## CoMgLa4 (C2/c)
r2SCAN results
orbital-resolved DOS at EF for La 5d (eV⁻¹ per La atom): 0.96
orbital-resolved DOS at EF for La 4f (eV⁻¹ per La atom): 0.091
orbital-resolved DOS at EF for Co 3d (eV⁻¹ per Co atom): 0.54

## K2Mg(CO3)2 (R-3m)
r2SCAN results
Bader partial charge averaged over K sites: 0.86 e
Bader partial charge averaged over Mg sites: 1.80 e
Bader partial charge averaged over C sites: 2.36 e
Bader partial charge averaged over O sites: -1.37 e

## cuprite Cu2O(110) deposited on cubic PbSe(110)
r2SCAN+rVV10 results
shortest nearest-neighbor distance across the interface: 2.24 angstrom

## Ti5Pb5O14 (P1), O-site N (N_{O}), site 1a at 0.8 0.89 0.59, in the growth that favours it most
r2SCAN with HSE06 band edges results
remark: further charges may be stable
formation energy (charge +1, Fermi level at VBM): 0.75 eV
formation energy (charge -1, Fermi level at VBM): 1.92 eV

## fcc Pt(111)/trigonal CaMg2Bi2(0001) contact
r2SCAN+rVV10 with HSE06 band edges results
remark: this method failed a lab check: a barrier's change between two metals on one substrate
n-type Schottky barrier height: 0.684 eV

## Ba6CuAg2 (P21/c)
r2SCAN results
ΔEf: -0.09 eV atom⁻¹

## V2Te (P4/nmm)
LDA results
near-Fermi-level density of states (DOS, window half-width ≈ 0.4 eV): 0.808 states/eV per atom

## MoWS3Te (Pm), atomically thin sheet, 1 layer
r2SCAN+rVV10 results
remark: doubtful
harmonic mean of the directional hole effective masses: 0.586 mₑ

## HgSn3SbP (P21/m)
r2SCAN+rVV10 results
ratio of absorption cross-section to particle volume for a small sphere suspended in water at wavelengths of 400 to 700 nm: 9.6 μm²/μm³
ratio of absorption cross-section to particle volume for a small sphere suspended in water at wavelengths of 700 to 1350 nm: 3.2 μm²/μm³

## TiSrO3 (P4mm)
r2SCAN results
bulk modulus (K): 162 GPa
lab value: TiSrO3 (cubic perovskite, Pm-3m): bulk modulus 177 GPa (resonant ultrasound spectroscopy)

## PbF4 (Fdd2), on the lattice of ZrF4
rSCAN results
computed bandgap: 2.29 eV

## CoTlRbBr4 (P21/m)
r2SCAN+U+rVV10 shifted to the HSE06 gap results
direct absorption edge (α = 1 μm⁻¹): 4.03 eV
computed absorption onset energy minus bandgap: 0.07 eV
direct absorption edge (α = 10 μm⁻¹): 4.77 eV
α_dir(589 nm): 0.00 per μm
ideal solar cell efficiency for a 0.5 μm thick absorber with direct absorption only: 0.0 %

## massicot (PbO), O-site N (N_{O})
r2SCAN+rVV10 with HSE06 band edges results
acceptor ionization energy (0/−): 1.13 eV
(0/−) level's depth below the conduction band minimum: 1.83 eV

## Os2SrO6 (P-31m)
SevenNet-l3i5 (machine-learned potential) results
isotropic shear modulus μ (Hill approximation): 29.07 GPa
E_VRH: 77.98 GPa
second-order elastic constant C11: 175.1 GPa
second-order elastic constant C12: 109.7 GPa
second-order elastic constant C13: 46.50 GPa
second-order elastic constant C33: 79.51 GPa

## ZnIrMo (P4mm)
r2SCAN results
shear modulus G: 124 GPa
Young's modulus of elasticity: 312 GPa
Poisson's ratio: 0.26
ρ: 13.6 g/cm3
K: 209 GPa
universal anisotropy index A^U: 0.68

## Ga4In2As5Sb (P3m1)
r2SCAN results
ρ: 5.420 g/cm3
average nearest-neighbor distance: 2.518 angstrom
lattice parameter a: 4.146 angstrom
c-axis lattice parameter: 20.68 angstrom
mean In-site bond distance (CN = 4): 2.670 angstrom

## HgK2GeO4 (I-4)
r2SCAN shifted to the HSE06 gap results
refractive index n (λ → ∞): 1.83
optical permittivity ε_opt: 3.34
refractive index at a wavelength of 589 nm: 1.89
optical anisotropy Δn in the long-wavelength limit: 0.079
birefringence value (Δn) at λ = 589 nm: 0.075
Abbe's number: 16

## CrSbF6 (R-3)
PET-OMat-S (machine-learned potential) results
lowest zone-center optical phonon frequency (negative if imaginary): 53.77 cm-1

## Mo3HgSe6 (P-6m2)
r2SCAN+rVV10 results
ρ: 7.48 g/cm3
energy above the convex hull of competing phases: 7 meV/atom
cohesive energy per atom: 4.17 eV atom⁻¹

## La2MgWO6 (P-1)
r2SCAN+U results
cell volume per atom: 12.7 Å^3/atom

## Ba2Mg2As2O (I4/mmm)
r2SCAN0 results
computed bandgap: 1.83 eV

## Rh3W2B5 (Imm2)
r2SCAN results
computed bandgap: 0.00 eV

## ordered In0.5Ga1.5O3 (P-1), missing In atom (v_{In})
r2SCAN with HSE06 band edges results
zero-phonon line for electron capture in charge state -2: 1.00 eV
relaxation energy for electron capture in charge state -2: 0.99 eV
average vibrational quantum for electron capture by a centre of charge -2: 56 meV
lower-bound Huang-Rhys factor for capture of an electron by the defect with charge -2: 17.9
classical CC-diagram barrier to nonradiative electron trapping by a defect of charge -2: 0.00 eV

## AlGa2InP2As2 (Cm)
HSE06 results
highest Γ-point phonon frequency of the simulation cell: 425.2 cm-1
In3AlP2As2–Ga3AlP2As2 mixing energy (Cm endmembers as reference): 14.36 meV/atom